First-principles data

We ran r²SCAN on Zn$_{4}$AuPtLa$_{2}$ (No. 38) and found that its ΔH$_{f}$ is -0.67 eV atom⁻¹.

When CdAg$_{2}$GeTeSe$_{3}$ (No. 8) is calculated with r2SCAN + spin-orbit coupling (remark: The undoped crystal's own electrons and holes change the coefficient by 10 μV/K or more up to 10¹⁸ per cm³ at 300 K, up to 10¹⁹ at 600 K and up to 10²⁰ at 900 K, and the second set's often at heavier doping and lower temperature too. Those values, of which some even have their sign reversed, hang on the gap, and on giving electrons and holes the same relaxation time. r2SCAN usually makes a gap too narrow. HSE06 gives these bands a gap of 0.65 eV), the undoped σ/τ along the least conducting axis at 300 K is 0.032 ×10¹⁸ per Ω m s, the undoped σ/τ along the least conducting axis at 600 K is 0.47 ×10¹⁸ per Ω m s and the undoped σ/τ along the least conducting axis at 900 K is 1.4 ×10¹⁸ per Ω m s.

When BiCaO$_{2}$F (No. 11) is calculated with r²SCAN, the E_above_hull is 51 meV/atom, the E$_{coh}$ is 4.72 eV atom⁻¹, the calculated density is 5.92 g cm⁻³ and the E$_{form}$ (SOC) is -2.458 eV atom⁻¹.

We ran SevenNet-0 (machine-learned potential) on Rh$_{3}$Sb (No. 194) and found that its atomic volume is 15.7 Å³ per atom.

When rock-salt InAs (-4.5% uniaxial deformation along [110]) is calculated with PET-MAD-S 1.6 (machine-learned potential), the lowest zone-center optical phonon frequency (negative if imaginary) is 101.5 cm⁻¹.

When a P$_{Si}$ center in sanbornite (BaSi$_{2}$O$_{5}$) (defect formation energy minimized over growth conditions) is calculated with r2SCAN with HSE06 band edges, the formation energy with the Fermi level at midgap is 0.60 eV.

We ran r²SCAN on Cu$_{2}$SrGeS$_{4}$ (10$\bar{1}$0) (No. 154) (terminated by a half layer of S, with S and Cu beneath and, on the other side, terminated by a half layer of S, with Ge beneath) and found that its average surface energy is 0.62 J/m2, its unoccupied surface-state position below the conduction band edge is 0.33 eV and its average isotropic surface stress (positive = tensile) is 0.2 N/m.

When β-brass (ZnCu) (No. 221) is calculated with r²SCAN (remark: metallic, and in good metals electrons carry most of the heat), the electronic thermal conductivity from the Wiedemann–Franz law at 300 K is 190 W/(m K), the B/G is 3.39, the longitudinal elastic wave velocity (v$_{l}$) is 4.69 km s⁻¹, the sound velocity v$_{T}$ (shear mode) is 2.16 km s⁻¹, the average sound velocity is 2.43 km s⁻¹, the Debye temperature θ$_{D}$ is 313 K and the minimum phonon thermal conductivity is 0.93 W/(m K). Experiment gives it a Debye temperature of 291 K (calorimetric, specific heat below 4.2 K).